Simulation summary

niobium chromium nitride (Nb4CrN5) (No. 87), (1 0 0)-oriented surface, 6.9 Å film
functional: r2SCAN
remark: doubtful: the result may have an error that comes from the set-up or the analysis
largest spin moment on one atom: 2.946 μB

rubidium chromium selenide (RbCrSe2) (No. 166)
functional: r2SCAN
largest spin moment on one atom: 3.143 μB

calcium indium vanadium fluoride (CaInVF6) (No. 149), -0.75% uniaxial strain along [0001]
functional: r2SCAN
largest spin moment on one atom: 1.650 μB

SrRuTeO6 (No. 149), at 20 GPa
functional: HSE06
largest spin moment on one atom: 1.289 μB

cesium lithium chromium hydride (Cs2LiCrH6) (No. 164), spins alternating (0001) planes
functional: SOGGA
largest spin moment on one atom: 2.861 μB
energy relative to the ferromagnetic start: 0.31 meV per Cr atom

vanadium copper telluride (V4CuTe8) (No. 216)
functional: HSE03
largest spin moment on one atom: 1.957 μB

cerium iridium oxide (Ce6IrO12) (No. 148)
functional: PBEsol
remark: doubtful
largest spin moment on one atom: 0.459 μB

cobalt chromium iron oxide (CoCrFeO4) (No. 74), neutral oxygen vacancy defect (next to 1 Co, 2 Cr and 1 Fe), 28-atom cell
functional: HISS
remark: not the ground state
largest spin moment on one atom: 4.110 μB

Cu2MnSiS3Se (No. 8), at 2.5 GPa
functional: r²SCAN0
largest spin moment on one atom: 4.510 μB

L12-ordered CoPt3
functional: r2SCAN
largest spin moment on one atom: 2.280 μB
experiment: ordered moment = 1.64 μB (for Co, polarized neutron diffraction)

cadmium manganese sulfide (CdMnS2) (No. 8), -1% biaxial strain in the (100) plane
functional: LDA
largest spin moment on one atom: 4.242 μB

RuAg2Cu3 (P3m1)
functional: r2SCAN
remark: doubtful
largest spin moment on one atom: 1.066 μB

Li2HfF6 (P-31m), neutral H interstitial, 27-atom cell
functional: PBEsol
remark: doubtful: the cell's symmetry or starting geometry may have kept it from a lower structure
largest spin moment on one atom: 0.118 μB

strontium manganese fluoride (SrMnF6) (No. 166), substitutional sulfur impurity at the fluorine site, 1 in 24
functional: r²SCAN+rVV10
largest spin moment on one atom: 2.604 μB

perovskite ScCrO3
functional: r²SCAN+rVV10
remark: not the ground state
largest spin moment on one atom: 2.519 μB
experiment: ordered moment = 2.7 μB (for Cr, 1.5 K, neutron powder diffraction)

FeI3 (C2/m)
functional: r2SCAN
largest spin moment on one atom: 3.853 μB

LaCrP2O8 (No. 147)
functional: LDA+U
largest spin moment on one atom: 2.847 μB

UNCl (No. 129)
functional: v2-sregTM
largest spin moment on one atom: 1.956 μB

NdOBr (P4/nmm), (100) surface, 4.0 Å film
functional: r2SCAN
largest spin moment on one atom: 2.882 μB

cesium molybdenum oxide (CsMoO3) (No. 11), (1 1 0)-oriented surface, 8.0 Å film
functional: LDA
largest spin moment on one atom: 0.856 μB

rock-salt MnO (No. 225)
functional: HSE06
remark: not the ground state
largest spin moment on one atom: 4.584 μB
experiment: ordered moment = 4.892 μB (for Mn, bulk)

CsNiBr3 (P63/mmc)
functional: PBEsol
largest spin moment on one atom: 1.370 μB

zirconium molybdenum vanadium sulfide (ZrMo2VS8) (No. 44)
functional: HSE06+D3(BJ)
largest spin moment on one atom: 1.097 μB

francium molybdenum silver iodide (Fr2MoAgI6) (No. 225)
functional: HSE06
largest spin moment on one atom: 2.603 μB